NaFeF3 in Pnma was studied in hybrid DFT (HSE06), where its a-axis lattice constant equals 5.640 Å, its b-axis lattice constant equals 8.000 Å, its unit cell dimension c equals 5.477 Å, its crystal density equals 3.651 g/cm^3, its average nearest-neighbor distance equals 2.077 Å and its shortest interatomic contact equals 1.998 Å. Experiment gives it a = 5.658, b = 7.886, c = 5.494 Å (X-ray powder diffraction, on the paper's own axes). Within DFT (r2SCAN), ZrVAg in P4/nmm (at 2.5 GPa) is found to have an a-axis lattice constant of 3.069 Å, a unit cell dimension c of 11.12 Å, a crystal density of 7.927 g/cm^3, an average nearest-neighbor distance of 2.740 Å, a shortest Zr–neighbor distance in the first coordination shell of 2.856 Å and a longest Zr–neighbour distance in the first coordination sphere of 3.124 Å. Ba2Li6In in P-3m1 (-3% [0001] uniaxial strain) was studied in DFT (r2SCAN), where its a-axis lattice constant equals 6.544 Å, its unit cell dimension c equals 7.095 Å, its crystal density equals 2.721 g/cm^3 and its longest Li–neighbour distance in the first coordination sphere equals 3.850 Å. Within r²SCAN+D3(BJ), C26H12Br4GaS14 in P21/m (-0.8% equibiaxial strain in (001)) is found to have an a-axis lattice constant of 6.945 Å, a b-axis lattice constant of 35.06 Å, a unit cell dimension c of 7.630 Å, a crystal density of 2.155 g/cm^3, an average nearest-neighbor distance of 1.424 Å and a shortest Br–neighbor distance in the first coordination shell of 2.330 Å. In experiments on C26H12Br4GaS14 (P21/m), a = 7.073, b = 35.602, c = 7.661 Å (single crystal, 298.1 K, single-crystal X-ray diffraction, on the paper's own axes). ordered Cd0.25Hg0.75S in R3m (+0.8% [1-100] uniaxial strain) was studied in DFT (r2SCAN), where its a-axis lattice constant equals 4.212 Å, its unit cell dimension c equals 40.92 Å, its crystal density equals 6.716 g/cm^3, its average nearest-neighbor distance equals 2.564 Å, its shortest Hg–neighbor distance in the first coordination shell equals 2.568 Å and its longest Hg–neighbour distance in the first coordination sphere equals 2.576 Å. Within DFT (PBEsol), Cr2HfZrN4 in R3m is found to have an a-axis lattice constant of 3.099 Å and a unit cell dimension c of 28.98 Å. Within DFT (r2SCAN), P substituting for Si (next to 1 C) in GeSi6C in Amm2 (1 in 24) is found to have an a-axis lattice constant of 3.677 Å, a b-axis lattice constant of 7.404 Å, a unit cell dimension c of 10.37 Å, an average distance from the dopant site to its nearest neighbor of 1.983 Å and a volume change per atom of -0.324 %. Within DFT (r2SCAN), Te substituting for Se (4-fold site) in Cr4TiSe8 in P-3m1 (1 in 16) is found to have an a-axis lattice constant of 7.278 Å, a unit cell dimension c of 6.013 Å, an average of the 4 shortest interatomic distances from the doping site of 2.754 Å and a volume change per atom of 1.902 %. Within DFT (PBEsol), TiCo7 in P-6m2 (+1.5% equibiaxial strain in (0001)) (remark: doubtful) is found to have an a-axis lattice constant of 5.051 Å, a unit cell dimension c of 3.979 Å, a crystal density of 8.696 g/cm^3, an average nearest-neighbor distance of 2.451 Å, a shortest Co–neighbor distance in the first coordination shell of 2.429 Å and a longest Co–neighbour distance in the first coordination sphere of 2.622 Å. Within DFT (r2SCAN), ordered Hf0.75Ti0.25O2 in C2/m (-1.6% equibiaxial strain in (001)) is found to have an a-axis lattice constant of 9.374 Å, a b-axis lattice constant of 6.218 Å, a unit cell dimension c of 4.879 Å, a crystal density of 8.307 g/cm^3, an average nearest-neighbor distance of 2.005 Å and a shortest O–neighbor distance in the first coordination shell of 1.963 Å. A P-for-C substitution (next to 3 Ti and 3 Zr) in Zr2Ti2VC5 in R-3m (substitution level 1/20) was studied in DFT (r2SCAN), where its a-axis lattice constant equals 3.182 Å, its unit cell dimension c equals 38.65 Å, its average of the 6 shortest interatomic distances from the doping site equals 2.399 Å and its volume change per atom equals 2.312 %. A N-for-C substitution (4-fold site) in GeSi3C3Sn in Amm2 (substitution level 1/12) was studied in DFT (r2SCAN), where its a-axis lattice constant equals 3.258 Å, its b-axis lattice constant equals 6.877 Å, its unit cell dimension c equals 10.01 Å, its average of the 2 shortest interatomic distances from the doping site equals 1.696 Å and its volume change per atom equals 0.019 %. Within DFT (r2SCAN), wurtzite BeO in P63mc is found to have an a-axis lattice constant of 2.690 Å, a unit cell dimension c of 4.370 Å, a crystal density of 3.032 g/cm^3, an average nearest-neighbor distance of 1.643 Å, a shortest Be–neighbor distance in the first coordination shell of 1.643 Å and a longest Be–neighbour distance in the first coordination sphere of 1.651 Å. In the lab, it shows a = 2.69, c = 4.34 Å (bromellite, wurtzite type) and a density of 3.02 g/cm³ (theoretical density). L12 Pt3Ag was studied in DFT (r2SCAN), where its a-axis lattice constant equals 3.967 Å. Measurements on it find a = 3.9 Å (AuCu3 I type (L1_2)). Within DFT (r2SCAN), ordered Sn0.125Si0.875 in P-4m2 (+1.2% equibiaxial strain in (001)) is found to have an a-axis lattice constant of 3.987 Å, a unit cell dimension c of 11.09 Å, a crystal density of 2.971 g/cm^3, an average nearest-neighbor distance of 2.407 Å, a shortest Si–neighbor distance in the first coordination shell of 2.382 Å and a longest Si–neighbour distance in the first coordination sphere of 2.552 Å. MoOBr2I2 in C2/m (-0.75% equibiaxial strain in (001)) was studied in r²SCAN+rVV10, where its a-axis lattice constant equals 13.05 Å, its b-axis lattice constant equals 3.718 Å, its unit cell dimension c equals 9.122 Å, its crystal density equals 5.298 g/cm^3, its average nearest-neighbor distance equals 2.350 Å and its shortest I–neighbor distance in the first coordination shell equals 2.716 Å. BiPOS2 in P4/nmm (at 2 GPa) was studied in r²SCAN+D3(BJ), where its a-axis lattice constant equals 3.701 Å, its unit cell dimension c equals 12.79 Å, its crystal density equals 6.068 g/cm^3, its average nearest-neighbor distance equals 2.263 Å, its shortest S–neighbor distance in the first coordination shell equals 2.063 Å and its longest S–neighbour distance in the first coordination sphere equals 2.625 Å. In4AlP3Sb2 in Imm2 (at 2 GPa) was studied in hybrid DFT (HSE06), where its a-axis lattice constant equals 4.238 Å, its b-axis lattice constant equals 4.266 Å, its unit cell dimension c equals 30.01 Å, its crystal density equals 5.035 g/cm^3, its average nearest-neighbor distance equals 2.573 Å and its shortest P–neighbor distance in the first coordination shell equals 2.434 Å. Cu2ZnSnS4 in Pmn21 was studied in hybrid DFT (HSE06), where its a-axis lattice constant equals 7.657 Å, its b-axis lattice constant equals 6.673 Å and its unit cell dimension c equals 6.335 Å. Within DFT (r2SCAN), TiRuCoGa in F-43m (at 8 GPa) is found to have an a-axis lattice constant of 5.855 Å, a crystal density of 9.187 g/cm^3, an average nearest-neighbor distance of 2.535 Å, a shortest Ga–neighbor distance in the first coordination shell of 2.535 Å, a longest Ga–neighbour distance in the first coordination sphere of 2.535 Å and a volume change of -3.313 %. Within DFT (r2SCAN), InGa3NAs3 in Pm is found to have an a-axis lattice constant of 5.426 Å, a b-axis lattice constant of 3.861 Å, a unit cell dimension c of 7.875 Å, a crystal density of 5.664 g/cm^3, an average nearest-neighbor distance of 2.243 Å and a lattice angle β of the conventional cell of 90.44 deg. Y3Rh2Ag in P4/mmm (-1.5% equibiaxial strain in (001)) was studied in DFT (PBEsol), where its a-axis lattice constant equals 3.361 Å, its unit cell dimension c equals 10.79 Å, its crystal density equals 7.909 g/cm^3, its average nearest-neighbor distance equals 2.943 Å, its shortest Y–neighbor distance in the first coordination shell equals 2.903 Å and its longest Y–neighbour distance in the first coordination sphere equals 3.402 Å. ScSe in P63/mmc was studied in DFT (PBEsol), where its a-axis lattice constant equals 3.732 Å and its unit cell dimension c equals 6.613 Å. Within B3LYP, chalcopyrite AgGaSe2 is found to have an a-axis lattice constant of 6.134 Å and a unit cell dimension c of 11.271 Å. Experimentally, it has a = 5.985, c = 10.9 Å (chalcopyrite, 298 K).